According to MACE-MPA-0 (machine-learned potential), KBaSc2O6 in P4/mmm has a frequency of the lowest Γ-point optical mode (negative values denote imaginary frequencies) of 89.26 cm^-1.
According to PET-OMat-S (machine-learned potential), Co$_2$GaTa in Fm-3m (biaxial ε$_∥$ = -3.6%, (001) plane) has a frequency of the lowest Γ-point optical mode (negative values denote imaginary frequencies) of 148.7 cm^-1.
According to r2SCAN, O$_7$Si$_2$SrZr in C2 (in the unit cell of SrZrGe$_2$O$_7$) has a frequency of the lowest Γ-point optical mode (negative values denote imaginary frequencies) of 36.05 cm^-1, an average electronic part of the relative permittivity of 3.184 and a static refractive index n(0) averaged over directions of 1.784.
At the LDA level, Al$_2$KRbS$_4$ in Pm shows a frequency of the lowest Γ-point optical mode (negative values denote imaginary frequencies) of 41.56 cm^-1, an average electronic part of the relative permittivity of 3.511 and a static refractive index n(0) averaged over directions of 1.874.
At the r2SCAN level, AlCu$_2$Si in Fm-3m shows a frequency of the lowest Γ-point optical mode (negative values denote imaginary frequencies) of 85.33 cm^-1.
According to PBEsol, AlN$_7$Sc$_6$ in Immm ((001) biaxial strain, ε$_∥$ = +1.6%, ε$_⊥$ = 0) has a frequency of the lowest Γ-point optical mode (negative values denote imaginary frequencies) of -112.1 cm^-1.
According to PBEsol, Au$_3$Zn in I4/mmm has a frequency of the lowest Γ-point optical mode (negative values denote imaginary frequencies) of 55.93 cm^-1.
At the rVV10 level, AsSSe$_2$Zn in P-1 (in the unit cell of ZnPSe$_2$S) shows a frequency of the lowest Γ-point optical mode (negative values denote imaginary frequencies) of 28.81 cm^-1.
At the PBEsol level, Se$_3$V$_2$ in R-3c (remark: not the ground state; doubtful) shows a frequency of the lowest Γ-point optical mode (negative values denote imaginary frequencies) of 92.42 cm^-1.
At the r2SCAN+rVV10 level, hexagonal GeSb4Te7 in P-3m1 (+1.5% uniaxial strain along [11-20], other dimensions held) shows a frequency of the lowest Γ-point optical mode (negative values denote imaginary frequencies) of -25.17 cm^-1.
At the optB88-vdW level, L12 Cu$_3$Pd in Pm-3m shows a frequency of the lowest Γ-point optical mode (negative values denote imaginary frequencies) of 140.3 cm^-1.
According to HSE06, FeNi$_7$ in Fm-3m (remark: doubtful: the cell isn't fully relaxed) has a frequency of the lowest Γ-point optical mode (negative values denote imaginary frequencies) of 152.3 cm^-1.
At the r2SCAN+D4 level, CaCdN$_4$Si$_2$ in I-4 shows a frequency of the lowest Γ-point optical mode (negative values denote imaginary frequencies) of 138.0 cm^-1, an average electronic part of the relative permittivity of 5.090, a static refractive index n(0) averaged over directions of 2.256 and an extraordinary minus ordinary refractive index of -0.053.
At the PBEsol level, As$_2$O$_2$Te in I4/mmm shows a frequency of the lowest Γ-point optical mode (negative values denote imaginary frequencies) of -192.3 cm^-1.
According to PBEsol, tetragonal lead titanate (biaxial ε$_∥$ = +1%, (100) plane) has a frequency of the lowest Γ-point optical mode (negative values denote imaginary frequencies) of 93.18 cm^-1, a lattice thermal conductivity (κ$_{xx}$ + κ$_{yy}$ + κ$_{zz}$)/3 at room temperature of 4.568 W/(m·K), a basal-plane (⊥ c) lattice thermal conductivity at room temperature of 5.321 W/(m·K), a c-axis phonon thermal conductivity κ$_{ph}$ at room temperature of 3.061 W/(m·K) and a lattice thermal conductivity (κ$_{xx}$ + κ$_{yy}$ + κ$_{zz}$)/3 at room temperature with one isotope per element of 4.577 W/(m·K). Measurements on unstrained PbTiO3 (P4mm) find a thermal conductivity of 2 W/(m K) (single crystal) and a thermal conductivity of 5.03 W/(m K) (300 K).
At the r2SCAN+rVV10 level, manganese disulfide in R-3m ((0001) biaxial strain, ε$_∥$ = +3.6%, ε$_⊥$ = 0) shows a frequency of the lowest Γ-point optical mode (negative values denote imaginary frequencies) of 252.0 cm^-1.
According to PBEsol, AgBi$_3$O$_6$ in P2/m (in the unit cell of CuBi$_3$O$_6$) has a frequency of the lowest Γ-point optical mode (negative values denote imaginary frequencies) of 63.53 cm^-1.
At the WC level, CoGeMnZr in F-43m shows a frequency of the lowest Γ-point optical mode (negative values denote imaginary frequencies) of 196.9 cm^-1.
At the r2SCAN level, AgCrNi$_2$ in P4/mmm shows a frequency of the lowest Γ-point optical mode (negative values denote imaginary frequencies) of 100.5 cm^-1.
At the SOGGA level, Al$_4$FePd$_3$ in P4/mmm shows a frequency of the lowest Γ-point optical mode (negative values denote imaginary frequencies) of 85.79 cm^-1.
According to HSE06, CaNNi$_2$Si$_2$ in I4/mmm has a frequency of the lowest Γ-point optical mode (negative values denote imaginary frequencies) of 147.2 cm^-1.
At the PBEsol level, cuprite (cuprous oxide) (biaxial ε$_∥$ = +1%, (110) plane) shows a frequency of the lowest Γ-point optical mode (negative values denote imaginary frequencies) of 65.43 cm^-1.
At the PET-OMat-S (machine-learned potential) level, antiperovskite InNSc$_3$ (uniaxially strained by -2.4% along [110]) shows a frequency of the lowest Γ-point optical mode (negative values denote imaginary frequencies) of 143.6 cm^-1.
According to r2SCAN, PbZr in Cmcm has a frequency of the lowest Γ-point optical mode (negative values denote imaginary frequencies) of 31.09 cm^-1.
According to EAM (force field), AgAl$_2$Ni in Fm-3m has a frequency of the lowest Γ-point optical mode (negative values denote imaginary frequencies) of 114.6 cm^-1.
At the HSE12s level, PdZr2 in I4/mcm shows a frequency of the lowest Γ-point optical mode (negative values denote imaginary frequencies) of 109.5 cm^-1.
At the PBEsol level, CsInSe in Cmcm shows a frequency of the lowest Γ-point optical mode (negative values denote imaginary frequencies) of 34.94 cm^-1.
At the PET-OMAD-S (machine-learned potential) level, BiCuHfS4 in Imma shows a frequency of the lowest Γ-point optical mode (negative values denote imaginary frequencies) of 39.85 cm^-1, a lattice thermal conductivity (κ$_{xx}$ + κ$_{yy}$ + κ$_{zz}$)/3 at room temperature of 3.439 W/(m·K) and a lattice thermal conductivity (κ$_{xx}$ + κ$_{yy}$ + κ$_{zz}$)/3 at room temperature with one isotope per element of 3.445 W/(m·K).
At the HSE06 level, BiInO$_2$Y$_6$ in Fm-3m (uniaxially strained by -0.5% along [110]) shows a frequency of the lowest Γ-point optical mode (negative values denote imaginary frequencies) of 66.48 cm^-1.
According to PET-OMAD-S (machine-learned potential), Cu6AuAl in P-6m2 has a frequency of the lowest Γ-point optical mode (negative values denote imaginary frequencies) of 79.15 cm^-1.
At the PET-OMAD-S (machine-learned potential) level, Mo$_8$Nb in I4/mmm shows a frequency of the lowest Γ-point optical mode (negative values denote imaginary frequencies) of 140.6 cm^-1.
According to r2SCAN, C$_3$SiTaTi in P3m1 has a frequency of the lowest Γ-point optical mode (negative values denote imaginary frequencies) of 104.2 cm^-1.